We ran r²SCAN on Pt2IrTh (space group #123) and found that its heat of formation is -0.9 eV per atom.

We ran PET-OMAD-S (machine-learned potential) on hcp Mg (space group P63/mmc) (at 2 GPa) and found that its cell volume per atom is 21 Å^3/atom. Experimentally, Mg (P63/mmc) at ambient pressure has a volume of 23.79 Å³/atom (diffraction).

We ran optB86b-vdW on ordered InAs0.25P0.75 (space group #8) (remark: doubtful: it includes the strain energy of another functional's geometry) and found that its mixing enthalpy with respect to P63mc InP and P63mc InAs is 5.162 meV atom⁻¹.

We ran HSE on MgCa2Li6O6 (space group #148) and found that its calculated band gap is 6.5 eV.

We ran r²SCAN on Os3Be7B7 (space group Cm) and found that its cell volume per atom is 8 Å^3/atom.

We ran GGA-PBEsol on tetragonal rutile SnO2 (+4.5% (001) biaxial strain, out-of-plane dimension fixed) and found that its nearest-neighbor distance averaged over all atoms is 2.098 Å, its shortest Sn–neighbor distance in the first coordination shell is 2.098 Å and its largest Sn–ligand distance in the first coordination shell is 2.180 Å.

When wurtzite GaN is calculated with GGA-PBEsol, the bulk modulus B_0 is 190 GPa. In experiments on GaN (P63mc), the bulk modulus is 188 GPa (hexagonal).

When Zn2MgO3 (space group #119) (+2% equibiaxial strain in (100)) is calculated with GW (G0W0@PBE), the calculated band gap is 2.8 eV. In the lab, Zn2MgO3 (alloy, P63mc) shows a band gap of 3.99 eV (film, optical transmission).

We ran GGA-PBE on Mo2Ti4CN (space group #164) and found that its calculated band gap is 0.0 eV.

We ran r2SCAN+rVV10 on SnBa2Br6 (space group #164) and found that its magnetization M is 0.0 μB/atom.

When matlockite-type BaFBr (space group P4/nmm) is calculated with GGA-PBE, the calculated band gap is 4.9 eV. When it is measured, the optical gap is 7.6 eV (excitation spectrum threshold).

When LiMg2OsH5 (space group Cmc21) is calculated with r²SCAN, the calculated band gap is 0.9 eV.

When In2TeSe4 (space group #87) is calculated with r²SCAN, the electronic dielectric constant is 9.07.

When spinel In2MnO4 is calculated with r2SCAN+U, the max. atomic moment is 4.15 μB, the saturation magnetisation μ_0M_s is 0.00 T and the lowest energy among non-FM spin configurations, referenced to FM is -10.9 meV per magnetic atom.

When NbKO3 (space group #221) (+2.25% (001) biaxial strain, out-of-plane dimension fixed) is calculated with GGA-PBEsol, the lowest zone-center optical phonon frequency (negative if imaginary) is -299.8 cm-1, the average high-frequency dielectric constant is 6.728, the zero-frequency electronic refractive index (directional average) is 2.594 and the Δn (n_e − n_o) is -0.025. In the lab, unstrained NbKO3 (Amm2) shows a refractive index of 2.2912 (single crystal, at 600 nm). In the lab, unstrained NbKO3 (Pm-3m) shows an electronic permittivity of 4.69. In the lab, unstrained NbKO3 (orthorhombic, Amm2) shows a size of the birefringence of 0.1789 (single crystal, at 532 nm).

When Mg5SrSb2As2 (space group #164) is calculated with r2SCAN+rVV10, the crystal density is 3.95 g cm⁻³, the energy relative to competing phases is 39 meV atom⁻¹ and the crystal binding energy relative to isolated atoms is 3.09 eV per atom.

When Yb3S2F4 (space group #139) is calculated with GGA-PBE, the crystal density is 7.67 g cm⁻³, the energy relative to competing phases is -97 meV atom⁻¹, the crystal binding energy relative to isolated atoms is 4.79 eV per atom and the Fermi-level density of states is 1.97 per eV per atom.

When Be2ZrP2 (space group #164) is calculated with r²SCAN, the crystal density is 4.04 g cm⁻³, the energy relative to competing phases is 102 meV atom⁻¹, the crystal binding energy relative to isolated atoms is 4.70 eV per atom and the Fermi-level density of states is 0.26 per eV per atom.

We ran GGA-PBE on PbSb2O6-type SrSb2O6 (space group #162) and found that its crystal density is 5.23 g cm⁻³, its energy relative to competing phases is -131 meV atom⁻¹ and its crystal binding energy relative to isolated atoms is 4.72 eV per atom.

When ReNbO4Cl4 (space group #38) is calculated with r2SCAN+rVV10, the exfoliation energy per unit area is 11.3 meV Å⁻² and the electron affinity (EA) of the free-standing layer is 6.19 eV.

We ran r2SCAN+rVV10, averaged at 300 K on ordered Zr0.5Ti0.5SeS2 (space group #6) and found that its ⟨m_h*⟩ is 1.25 mₑ.

We ran optB86b-vdW on TlLuF4 (space group Pmc21) and found that its heat of formation is -3.3 eV per atom.

When a nanosheet of Sn2HfS6 (space group #12) (number of layers: 2) is calculated with PBE+D3(BJ), the cleavage energy is 0.3 J m-2.

When ordered CuI0.5Cl0.5 (space group #164) is calculated with r2SCAN+rVV10, the electron effective mass m* is 0.28 mₑ.

We ran r²SCAN on InIr2Y (space group #225) and found that its crystal density is 13.44 g cm⁻³, its crystal binding energy relative to isolated atoms is 5.75 eV per atom and its Fermi-level density of states is 0.118 per eV per atom.

When ScCuSi (space group Pnma) is calculated with r²SCAN, the shear modulus is 68 GPa and the Young modulus is 172 GPa.

When half-Heusler NiYSb (uniaxial strain ε = +3% along [001]) is calculated with GGA-PBEsol, the energy relative to the unstrained structure is 9.915 meV atom⁻¹ and the applied uniaxial stress (σ > 0 for tension) is 5.088 GPa.

We ran r2SCAN+rVV10 on Na2PdP2O7 (space group Imm2) and found that its heat of formation is -2.0 eV per atom.

We ran r²SCAN on ThP2 (space group #11) and found that its crystal density is 7.14 g cm⁻³, its energy relative to competing phases is 6 meV atom⁻¹, its crystal binding energy relative to isolated atoms is 5.50 eV per atom and its Fermi-level density of states is 0.09 per eV per atom.

When t-Te is calculated with r2SCAN+rVV10, the heat of formation is 0.0 eV per atom. When Te (amorphous) is measured, the formation enthalpy is 2.7 kcal/mol (298 K, amorphous precipitate).

When CaCl2 (space group #61) is calculated with r²SCAN, the high-frequency dielectric constant ε_∞ (r2SCAN) is 2.97.

We ran r²SCAN on Mg3Na4Te (space group #150) and found that its cell volume per atom is 34 Å^3/atom.